DFT results

At the PBEsol level, the (110) facet of Hf₂ZrC₃ (I4/mmm) (9.3 Å slab) shows a work function of 4.07 eV. According to PET-OMat-S (machine-learned potential), RbTlZn₂Bi₂ (P3̄m1) has a bulk modulus of 21 GPa. At the HSE06 level, BiAsO4 (C2/c) shows a calculated band gap of 3.87 eV. According to r²SCAN, Ac₂Hg₅ (Ibam) has an energy of formation of -0.51 eV per atom. According to HSE06, HfCo2In (Fm-3m) (remark: doubtful) has a lowest optical phonon at the zone centre (negative if imaginary) of 153.1 cm⁻¹. At the r²SCAN level, the (010) facet of Ba₂AlSi (Amm2) shows an adsorption energy of whole NH3 in r2SCAN of -0.77 eV. At the r2SCAN+rVV10 level, cadmium tin phosphide chalcopyrite (at a temperature of 600 K) shows a cubic forces at classical thermal displacements percent of harmonic of 25, a four phonon percent of heat carrying phonons scattering of 29 and a tunnelling percent of conductivity of 2. At the r2SCAN + spin-orbit coupling level, holes in Na2PtS2 (Cmc21) (remark: The undoped crystal's own electrons and holes change the coefficient by 10 μV/K or more up to 10¹⁸ per cm³ at 900 K, and the second set's often at heavier doping and lower temperature too. Those values hang on the gap, and on giving electrons and holes the same relaxation time. r2SCAN usually makes a gap too narrow. HSE06 gives these bands a gap of 2.26 eV) shows a highest power factor over relaxation time (300 K) of 34 ×10¹⁰ W/(m K² s), a highest power factor over relaxation time (600 K) of 61 ×10¹⁰ W/(m K² s) and a highest power factor over relaxation time (900 K) of 74 ×10¹⁰ W/(m K² s). At the AM05+U level, ordered Mg₀.₄Cd₀.₂Hg₀.₂Zn₀.₂S (Cm) (remark: doubtful) shows a hole mass (harmonic mean over directions) of 0.505 m_e. At the HSE06 level, the (311̄) facet of Sr₂V₃O₈ (C2/m) (O termination above O and V, from the bulk band edges) shows a surface ionization energy of 5.74 eV. According to r²SCAN, NaSrVSiO₆ (F4̄3m) has a volume of 9.9 Å³ per atom. According to r2SCAN+rVV10, Sb₃SCl₇ (Cm) has a volume of 30.3 Å³ per atom. At the r2SCAN+rVV10 level, amorphous C76Si13H11 at 2.265 g/cm³ (remark: a learned potential made the glass; this method failed its lab check; its conductivities tend to be low) shows a Allen-Feldman thermal conductivity (600 K) of 1.55 W/(m K). At the r2SCAN+rVV10 shifted to the HSE06 gap level, TlLaI (P3̄m1) shows a refractive index at long wavelengths of 3.51, an electronic permittivity of 12.3, a refractive index at 589 nm of 3.52, a birefringence at long wavelengths of 0.369, a birefringence at 589 nm of 0.061 and an onset of direct absorption at 1 per μm of 1.28 eV. At the r²SCAN level, potassium octahydrotriborate (Cmcm) (remark: has imaginary modes) shows an electronic permittivity of 2.53, a refractive index of 1.59, a birefringence of 0.082, a reflectance below the gap of 0.052, an electronic polarisability of 9.37 Å³ per formula unit and a highest polar longitudinal frequency of 2571 cm-1. According to PBEsol, Na2TiWN4 (I-4) (remark: doubtful) has a hole mass (harmonic mean over directions) of 1.451 m_e. According to r²SCAN, Sc₃NbRu₄ (I4/mmm) has a resistivity times mean free path along worst axis of 13.3 ×10⁻¹⁶ Ω m². At the r²SCAN level, Au₈ZnGa₂ (P1̄) shows an electrons per atom (filled shells, Ga 4p) of 2.6 and a band centre from the Fermi level (filled shells, Ga 4p) of -4.21 eV. According to an estimate of Ce³⁺'s light (PBEsol ΔSCF and a learned potential's force constants), M'-gadolinium tantalate has an estimated Stokes shift of Ce³⁺ of 0.31 eV and an estimated width of each of Ce³⁺'s two emission bands at 300 K of 253 meV. According to r2SCAN+rVV10, ordered In₁.₅Ga₀.₅Bi (Pmc2₁) has a width of hyperbolic range of 0.00 eV and a mean interband ε2 from 800 to 2500 nm of 82. According to r²SCAN, Ti_Zr–Fᵢ in monoclinic zirconia (remark: the host may rearrange around Ti_Zr–F_i(0); Ti_Zr–F_i can rearrange into a lower defect) has a transition level above valence band (0/-1) of 0.69 eV. According to PBEsol, LaZnSi (P-6m2) has an energy of formation of -0.66 eV per atom. According to r²SCAN, ordered Sc₀.₂₅Al₀.₇₅N (Amm2) (chemically ordered, Amm2) has a volume of 11.4 Å³ per atom. At the r²SCAN level, LaY₂MgC (P4/mmm) shows a field gradient Vzz (La) of -31.9 ×10²¹ V/m², a field gradient's asymmetry (La) of 0.00, a quadrupole coupling size (La) of 159 MHz, a highest NQR line (La) of 34.1 MHz, a field gradient Vzz (Y) of -23.1 ×10²¹ V/m² and a field gradient's asymmetry (Y) of 0.07. According to r²SCAN, iodide sodalite (Na₄Al₃Si₃O₁₂I) has a static permittivity of 5.2. According to r²SCAN, Zr₂Fe₃Cu (P6₃/mmc) has a states at the Fermi level per eV per atom of its element (Zr 4d) of 0.85, a states at the Fermi level per eV per atom of its element (Fe 3d) of 0.53 and a states at the Fermi level per eV per atom of its element (Cu 3d) of 0.24. According to r2SCAN+rVV10 shifted to the HSE06 gap, C₃₄H₃₁NO₂ (P1) has a refractive index at long wavelengths of 1.79, an electronic permittivity of 3.20, a refractive index at 589 nm of 1.83, a birefringence at long wavelengths of 0.142, a birefringence at 589 nm of 0.157 and a Abbe number of 25. Experimentally, Ag3AsS3 (R3c) has a density of 5.5 g/cm³ (proustite). According to r²SCAN, proustite silver thioarsenite has an energy above hull of 0.0 meV/atom, a cohesive energy of 3.07 eV/atom and a density of 5.41 g/cm³. According to r²SCAN, Mn₂RhSe₄ (Cm) (at a temperature of 300 K) (remark: metallic, and in good metals electrons carry most of the heat; the lattice part leaves out scattering by electrons, so may be too high) has a lattice thermal conductivity (a) of 1.4 W/(m K), a lattice thermal conductivity (b) of 2.5 W/(m K) and a lattice thermal conductivity (c) of 1.6 W/(m K). At the r²SCAN level, Cr2S3 (P21/m) shows a rms displacement at 298 K (Cr, a) of 0.079 Å, a rms displacement at 298 K (Cr, b) of 0.071 Å, a rms displacement at 298 K (Cr, c) of 0.078 Å, a rms displacement at 298 K (S, a) of 0.078 Å, a rms displacement at 298 K (S, b) of 0.075 Å and a rms displacement at 298 K (S, c) of 0.081 Å. According to r²SCAN, Sc₈NiSn₂ (C2/m) has a magnetisation of 0.090 T and a spin polarisation at Fermi level of 2 %. At the r2SCAN+U level, the (001) surface of Co2P2O7 (P-1) (ending in 2 O over Co) shows an empty surface states below conduction bottom of 0.16 eV and a tensile surface stress averaged over directions of 2.2 N/m.